Compound  Space group  System  Theory  Remark  Result  experiment
chalcopyrite AgGaTe₂  -  -  HSE06  -  calculated least direct gap 1.25 eV; calculated band gap with spin-orbit coupling 1.02 eV  band gap = 1.32 eV (chalcopyrite, 298 K, direct), band gap = 1.32 eV
KTaOBr₄  C2, no. 5  -  r2SCAN+rVV10  -  volume 26.8 Å³/atom  -
Pt₉AgGa₂  P4/mmm, no. 123  -  r2SCAN  -  permittivity at 633 nm (ε1) -3.7; permittivity at 633 nm (ε2) 31  -
Pd₂Au₅Zn₅  C2/m, no. 12  -  r2SCAN  -  formation energy -0.25 eV/atom  -
baddeleyite (ZrO₂)  -  Mg-for-Zr substitution adjacent to a Sr-for-Zr substitution  HSE06  shallow levels aren't counted  lowest stable charge -4 e  -
C₁₂H₁₂CoN₁₀O₁₀S₂  P1̄, no. 2  -  r2SCAN+rVV10  -  other spins edge below the valence band top 0.27 eV; other spins edge above the conduction band bottom 1.03 eV  -
TiRuSi  Pnma  -  r2SCAN  -  resistivity times mean free path along worst axis 80.8 ×10⁻¹⁶ Ω m²  -
Y4Ir7Ga6  Im-3m  -  r2SCAN  -  interband ε2 (3 eV) 19; interband ε2 (5 eV) 9.0  -
spinel Ni₂GeO₄  -  -1% biaxial strain in the (001) plane  PET-OMat-S (machine-learned potential)  -  lowest optical phonon at the zone centre (negative if imaginary) 147.9 cm⁻¹  -
Ba₂CN₂BrI  Cm, no. 8  -  PET-MAD-S 1.6 (machine-learned potential)  -  formation energy -1.65 eV/atom  -
Ba₂Mg(BO₃)₂  R3̄m, no. 166  missing Mg atom, in the growth that favours it most  r2SCAN with HSE06 band edges  -  formation energy with Fermi level at valence band top (charge +2) 4.86 eV; formation energy with Fermi level at valence band top (charge +1) 5.17 eV; formation energy with Fermi level at valence band top (charge 0) 4.58 eV; formation energy with Fermi level at valence band top (charge -1) 4.62 eV; formation energy with Fermi level at valence band top (charge -2) 6.01 eV  -
CuZnS₂O₈  C2/m, no. 12  +2.25% biaxial strain in the (001) plane, other dimensions held  SevenNet-l3i5 (machine-learned potential)  -  energy relative to the unstrained cell 5.850 meV/atom; mean in-plane stress, positive in tension 3.336 GPa  -
RuAgO₄  C2/c, no. 15  neutral missing Ru atom, 24-atom cell, from the pure elements  r2SCAN  doubtful: it includes the strain energy of another functional's geometry  formation energy 10.27 eV  -
Cs₃Pb₂MgF₉  P3̄m1, no. 164  -  r2SCAN  -  field gradient Vzz (Pb) -1.64 ×10²¹ V/m²; field gradient's asymmetry (Pb) 0.00; field gradient Vzz (Mg) -0.006 ×10²¹ V/m²; field gradient's asymmetry (Mg) 0.00; quadrupole coupling size (Mg) 0.028 MHz; highest NQR line (Mg) 0.008 MHz  -
Zr₅Ni₂Ir  I4/mcm, no. 140  -  r2SCAN  -  states at Fermi level with spin-orbit coupling 1.05 per eV per atom; cohesive energy with spin-orbit coupling 5.92 eV/atom  -
Ca0.75Tm0.25Ni2Ge2  I4/mmm  random alloy  r2SCAN  -  volume 16.1 Å³/atom  -
AcN  P63mc  -  AMSET without the carriers' screening of phonons (r2SCAN's bands fitted to HSE06's, with spin-orbit coupling)  -  share of polar phonons in the pure crystal's scattering of holes at 600 K 83 %; ratio of the best axis's peak power factor with holes at 600 K by AMSET to the worst axis's at that doping 1.3; peak power factor with holes at 600 K by AMSET along the best axis 8.8 μW/(cm K²); conductivity with 10¹⁹ holes per cm³ at 600 K by AMSET 10 S/cm; mobility with 10¹⁹ holes per cm³ at 600 K by AMSET 6 cm²/(V s)  -
Ca₃LaPd₄  P4/mmm, no. 123  -  MACE-MPA-0 (machine-learned potential)  -  volume 22.8 Å³/atom  -
NiInGa₄  P2₁/m, no. 11  -  r2SCAN  -  resistivity times mean free path along worst axis 16.8 ×10⁻¹⁶ Ω m²  -
K₃MnCl₅  I4/mcm, no. 140  spins alternating (101) planes  PBEsol  -  calculated smallest direct gap 2.729 eV  -
YNaOS  R3̄m, no. 166  -  HSE06  -  lowest optical phonon at the zone centre (negative if imaginary) 107.9 cm⁻¹  -
CaAl₂O₄  P2₁/m, no. 11  Gd-for-Ca substitution  HSE06  4f levels left out  transition level above valence band (+1/0) 5.97 eV; transition level below conduction band (+1/0) 0.91 eV; transition level above valence band (0/-1) 6.40 eV; transition level below conduction band (0/-1) 0.48 eV  -
LiMoOsAl  F4̄3m, no. 216  -  r2SCAN  -  lowest optical phonon at the zone centre (negative if imaginary) 184.8 cm⁻¹  -
Ba₁₅SrBi₈Al₈O₄₈  F4̄3m, no. 216  wavelength: 580, thickness: 500, diameter: 5, bias: 0, gap: HSE06, bands: semilocal, electron mobility: 260  a device simulation on DFT inputs  with an input set by hand  mobility of electrons in the photodiode 260.0 cm²/(V s)  -
CuGaSnSe₄  I4̄, no. 82  -  r2SCAN+rVV10  -  elastic constant (C16) -0.4 GPa  -
KCrP₂O₅S₂  C2, no. 5  -  r2SCAN  -  electrons per atom (filled shells, O 2p) 4.9; band centre from the valence band top (filled shells, O 2p) -4.21 eV; electrons per atom (filled shells, S 3p) 4.6; band centre from the valence band top (filled shells, S 3p) -1.94 eV  -
Cu₃O₂(SO₄)  P2₁, no. 4  -  HSE06  -  calculated band gap 2.50 eV  -
GeTcO₄  P2₁/c, no. 14  -  r2SCAN  -  shear modulus 112 GPa; Young's modulus 291 GPa  -
Cd3BeTe4  P-43m  -  r2SCAN+rVV10 with HSE06 band edges  -  p type limit above valence band -0.40 eV; n type limit below conduction band 0.37 eV  -
TmNiGa₄  Cmcm, no. 63  -  r2SCAN  -  formation energy -0.55 eV/atom  -
ScWN3  R3c  -  r2SCAN+SOC  -  undoped Seebeck coefficient with scattering by density of states (900 K) -918 μV/K  -
Fe₁₃Co₃  P4/mmm, no. 123  -  r2SCAN  -  bulk modulus 193 GPa  -